formula; space group; theory; remark; formation energy per atom [eV/atom]; measured
P2 S8 Zn3; P-4n2, tetragonal; optB86b-vdW; -; -0.49; -
La3 Ni6 Zn5; Immm, orthorhombic; r²SCAN; -; -0.34; -
Hf3 Rh4 Ru1; Pbam, orthorhombic; r²SCAN; -; -0.86; -
Ag2 Ge1 Mg1 S2 Te2; Fmm2, orthorhombic; LAK; doubtful: it includes the strain energy of another functional's geometry; -0.47; -
Al2 Bi1 S4; P4/nnc, tetragonal; r²SCAN; -; -1.03; -
monoclinic ZrO2; P21/c; LAK; -; -3.76; formation enthalpy = -1097 kJ/mol, or -3.791 eV/atom (298 K, NIST-JANAF thermochemical tables)
Ag1 O7 P2 Pd1; C2, monoclinic; r²SCAN; -; -1.58; -
As2 Cs4 Hg1; R-3m, rhombohedral; r²SCAN+rVV10; -; -0.58; -
Ge1 Mg2 O4; I4/mmm, tetragonal; GGA-PBEsol; -; -2.05; -
Ni2WO6; P312; r²SCAN+U; -; -1.42; -
Au1 Pd4 Sc1; F-43m, cubic; GGA-PBEsol; -; -0.47; -
La1 Se4 Tl5; C2/m, monoclinic; r²SCAN+rVV10; -; -0.90; -
Al5 Zn3; R-3m, rhombohedral; r²SCAN; -; 0.04; -
Cu5 In1 Th1; Pnma, orthorhombic; r²SCAN; -; -0.23; -
C7NH3Se; P1, triclinic; PBEsol+D3(BJ); doubtful: it includes the strain energy of another functional's geometry; 0.13; -
beta-NaFeO2-type LiGaS2; -; r²SCAN0; -; -1.27; -
Mn1 Rh4 Sb3 Sr2; P-4m2, tetragonal; GGA-PBEsol; not the ground state; -0.58; -
Ga1 Zn3 Zr2; Pmm2, orthorhombic; r²SCAN; -; -0.46; -
Cu1 Ru2 Sc4 Sn1; R-3m, rhombohedral; r²SCAN; -; -0.52; -
Sr2TeBr2; R-3m; r²SCAN+D3(BJ); -; -2.36; -
Fe2 Pd9 Zn1; P4/mmm, tetragonal; r²SCAN; -; -0.21; -
Ge1 Ru3 Si1 Zn1; I4/mmm, tetragonal; BEEF-vdW; -; -0.30; -
Cs5 Mn2 S6; C2/c, monoclinic; r²SCAN+rVV10; -; -1.20; -
Li2 S3 Si1; Cc, monoclinic; GGA-PBEsol; -; -1.08; -
Pd1 Te2; Pa-3, cubic; r²SCAN; -; -0.29; Pd1 Te2 (P-3m1): formation enthalpy = -75.75 kJ/mol (298.15 K, solution calorimetry)
Al1 Cd2 In3 O8; R-3m, rhombohedral; PBEsol+D3(BJ); doubtful: it includes the strain energy of another functional's geometry; -1.79; -
HfNb3Mo2; P4/mmm; r²SCAN; -; -0.06; -
Au2 Ga1 Y4 Zn1; R-3m, rhombohedral; LDA; doubtful: it includes the strain energy of another functional's geometry; -0.68; -
Hg7 S5 Te2; R3m, rhombohedral; HSE; -; -0.22; -
Fe1 Zn4; I4/m, tetragonal; r²SCAN; -; 0.03; -
Al1 B8 Ta3; P6/mmm, hexagonal; LDA; -; -0.55; -
B2 Ca1 O6 Ra2; C2/m, monoclinic; r²SCAN; -; -3.03; -